Simulation summary

compound & space group & case & lab value & method & remark & result \\
\hline
FeIrCl6 & P-31m & - & - & r2SCAN+U+rVV10 & - & max. atomic moment 3.99 μB; saturation magnetization 0.00 T; ferromagnetic stabilization energy relative to the lowest competing magnetic order -5 meV per magnetic atom \\
BaSbO3 & #148 & - & - & r2SCAN with independent particles and G0W0's gap & - & high-frequency dielectric constant ε∞ in the independent-particle approximation 5.33; spread in the absorption edge across light polarizations 0.00 eV; theoretical maximum solar cell efficiency for a film 500 nm thick 2.4 %; linear absorption coefficient at a wavelength of 285 nm 8.90 per μm \\
La4Ce3O10Te2 & #139 & - & - & DFT-PBE & - & V/N 18.1 A^3/atom \\
NaInO2 & R-3m & - & - & PET-OMAD-S (machine-learned potential) & - & bulk elastic modulus 93 GPa \\
HoPd2Tl & #225 & - & - & DFT-r2SCAN & - & mass density 12.46 g/cm3; E_compound − E_competing phases 32 meV atom⁻¹; density of states at the Fermi energy 0.47 per eV per atom \\
NaCaC9 & #164 & compare: mixture & - & PBE against the same mixture & - & formation energy from competing phases (GGA-PBE) 26 meV atom⁻¹ \\
InBP2 & #166 & - & - & DFT-r2SCAN & - & V/N 15.9 A^3/atom \\
TlVO2F2 & #38 & - & - & DFT-r2SCAN & - & clamped-ion dielectric permittivity ε(∞) 3.91; lowest zone-center optical phonon frequency 34 cm-1; highest Γ-point phonon frequency including LO–TO splitting 957 cm-1 \\
CuI (copper(I) iodide) & #164 & - & - & r2SCAN+rVV10 & - & lowest zone-center optical phonon frequency 33 cm-1; highest Γ-point phonon frequency including LO–TO splitting 175 cm-1 \\
BPS4 (boron thiophosphate) & #82 & - & - & DFT-r2SCAN & doubtful: it includes the strain energy of another functional's geometry & formation enthalpy -0.37 eV/atom \\
Cu & Fm-3m & -2.4% biaxial strain in the (001) plane, other dimensions held & unstrained Cu (fcc, Fm-3m): resistivity = 1.7 μΩ cm (298 K) & DFT-r2SCAN & - & room-temperature resistivity 1.5 micro-ohm cm \\
Cs2Al2SiAs4 & Ibam & - & - & r2SCAN+rVV10 & - & V/N 28.1 A^3/atom \\
zinc-blende boron arsenide & - & - & volume = 13.63 Å³/atom (diffraction) & GFN1-xTB (tight binding) & - & V/N 13.1 A^3/atom \\
SbSCl & Pna21 & - & - & r2SCAN+D4 with independent particles and r2SCAN+D4's gap & - & high-frequency dielectric constant ε∞ in the independent-particle approximation 7.45; spread in the absorption edge across light polarizations 0.12 eV \\
Mg2H2O3 & #164 & nanosheet, 1-layer-thick film & - & r2SCAN+D3(BJ) & - & cleavage energy 0.59 J/m2 \\
KNa2Bi3F12 & P3 & - & - & DFT-r2SCAN & - & net spin moment 0.00 μB/atom \\